Calculated properties

* SrCrC2 (P63/mmc): DFT (PBEsol) maximum local moment m_max 0.63 μ_B, magnetization 0.00 T, unsigned degree of spin polarisation at EF 0.00 %, FM stabilisation energy against the most favourable competing order -12 meV per magnetic atom
* Sc3Ga3Al (C2/m): r2SCAN meta-GGA maximum local moment m_max 0.18 μ_B, magnetization 0.00 T, unsigned degree of spin polarisation at EF 0.00 %, FM stabilisation energy against the most favourable competing order -6 meV per magnetic atom
* ordered VFe2Ge0.5Si0.5 (Pmmm): r2SCAN meta-GGA maximum local moment m_max 2.59 μ_B, magnetization 1.06 T, unsigned degree of spin polarisation at EF 10 %, FM stabilisation energy against the most favourable competing order 72 meV per magnetic atom
* Cs2CuF6 (I4/mmm): r2SCAN meta-GGA (remark: the magnetic order is undecided) maximum local moment m_max 0.52 μ_B, magnetization 0.07 T, FM stabilisation energy against the most favourable competing order 0.0 meV per magnetic atom
* Mn2SiO5 (I41/a): r2SCAN+U maximum local moment m_max 3.32 μ_B, magnetization 0.00 T, FM stabilisation energy against the most favourable competing order -24.4 meV per magnetic atom
* HoMn2Ge2 (I4/mmm): r2SCAN meta-GGA (remark: 4f moments left out) maximum local moment m_max 3.49 μ_B, magnetization 0.00 T, unsigned degree of spin polarisation at EF 0.00 %, FM stabilisation energy against the most favourable competing order -53 meV per magnetic atom
* Na2NbI6 (P321): r2SCAN+rVV10 maximum local moment m_max 0.79 μ_B, magnetization 0.03 T, FM stabilisation energy against the most favourable competing order 2 meV per magnetic atom
* TaMoO4 (I41md): r2SCAN meta-GGA maximum local moment m_max 1.53 μ_B, magnetization 0.00 T, FM stabilisation energy against the most favourable competing order -46 meV per magnetic atom
* cuprous ferrite (CuFeO2) (P3221): HSE06 hybrid DFT maximum local moment m_max 3.78 μ_B, magnetization 0.00 T; vs experimental value: CuFeO2 (delafossite, rhombohedral, R-3m): saturation moment per atom = 1.25 μB (powder, in a saturating field, 8 K, pulsed-field magnetization); CuFeO2 (R-3m): ordered moment = 4.4 μB (for Fe, by neutron diffraction)
* TaMnFe3Ge (P63mc): r2SCAN+rVV10 maximum local moment m_max 3.49 μ_B, magnetization 1.32 T, unsigned degree of spin polarisation at EF 3 %, FM stabilisation energy against the most favourable competing order 66 meV per magnetic atom
* Mg4NiO5 (I4/m): r2SCAN+U maximum local moment m_max 1.68 μ_B, magnetization 0.00 T, FM stabilisation energy against the most favourable competing order -47 meV per magnetic atom
* Pt2NiGe (I4/mmm): r2SCAN meta-GGA maximum local moment m_max 0.47 μ_B, magnetization 0.00 T, unsigned degree of spin polarisation at EF 0.00 %, FM stabilisation energy against the most favourable competing order -4 meV per magnetic atom